Simulation summary

Crystal	Space group	System	Functional	Remark	Result	experiment
Bi2(SeO3)2(SeO4)	C2/c	(310) surface, ending in Bi over BiO3, from the bulk band edges	HSE	-	surface ionization potential 7.36 eV	-
La5BiTe4	I4/mmm, #139	-	r²SCAN+rVV10	-	net magnetic moment μ 0.00 Bohr magnetons per atom	-
orthorhombic Bi2Se3	-	+1.5% equibiaxial strain in (001)	r²SCAN	-	directionally averaged hole effective mass (harmonic mean) 0.539 m0; total energy per atom referenced to zero strain 1.858 meV per atom; mean in-plane stress σ_∥ (positive = tensile) 0.682 GPa	unstrained Bi2Se3 (R-3m): hole mass 0.125 m_e
LaZn	Pm-3m	-	GGA-PBEsol	-	density ρ 6.755 g/cm³; average distance from each atom to its closest neighbor 3.195 Å; lattice constant a 3.689 Å; mean bond length between the La site and its 8 nearest neighbours 3.195 Å	a = 3.76 Å (diffraction)
Sc2GaSi	Amm2, #38	-	r²SCAN	-	n(Si 3p) per atom summed over filled states 3.2; band center ε_3p − E_F of occupied Si states -2.77 eV	-
Rb2PuSi3O9	P63/m	-	r²SCAN	-	first-neighbor distance r(Si–O) 1.61 Å; first-neighbor distance r(Pu–O) 2.23 Å; first-neighbor distance r(Rb–O) 2.95 Å	-
ZnMnIn4Se8	P-4, #81	-	r²SCAN+rVV10	-	ΔE_hull 2 meV per atom; atomisation energy per atom 3.41 eV per atom; density ρ 5.28 g/cm³	-
InGaSTe	-	free-standing 2D crystal	HISS	-	computed maximum bandgap in the neighbourhood of the Fermi energy 2.670 eV; computed highest occupied to lowest unoccupied eigenvalue gap 2.670 eV	-
Sc4NbN5	Immm, #71	-	r²SCAN	-	interband contribution to ε_2 at 3 eV 2.4; interband contribution to ε_2 at 5 eV 7.4	-
BaCuAsS4	I-4, #82	-	r²SCAN+rVV10 shifted to the HSE06 gap	-	long-wavelength index of refraction 2.48; ε_inf 6.16; n(589 nm) 2.95; zero-frequency electronic birefringence Δn(0) 0.261; refractive-index anisotropy at 589 nm 0.094; direct optical absorption onset E_onset at 1 μm⁻¹ 2.12 eV	-
PdSe	R3m, #160	-	r²SCAN	metallic, and in good metals electrons carry most of the heat	B/G ratio 3.06; longitudinal sound velocity 4.27 km/s; transverse sound velocity 2.03 km/s; Debye-averaged speed of sound 2.29 km/s; T_D 254 K; lower limit of lattice thermal conductivity 0.65 W/(m K)	-
Ba6NiAgAu2	R3, #146	-	r²SCAN	-	n(Au 5d) per atom summed over filled states 9.9; band center ε_5d − E_F of occupied Au states -4.77 eV	-
Ba3Sn2Sb2	C2/m	121Sb Mössbauer spectrum	r²SCAN+rVV10	-	Sb isomer shift relative to InSb 0.63 mm/s; electric quadrupole interaction parameter eQV_zz for antimony -13.75 mm/s; V_zz at the Sb nucleus 31.4 ×10²¹ V/m²; asymmetry parameter of the electric field gradient at Sb 0.01	-
Gd2Ge2O7	C2/m, #12	-	r²SCAN	-	spacing between the uppermost valence band and the next one of like spin 0.13 eV	-
Mg2Rh3P	R-3m, #166	-	r²SCAN	-	spectral width of the hyperbolic regime 0.00 eV; average interband dielectric loss factor ε″ over the 800–2500 nm band 33	-
WRu4NiAl2	R-3m, #166	-1.2% equibiaxial strain in (10-10)	r²SCAN	-	strain perpendicular to the (10-10) plane 0.956 %	-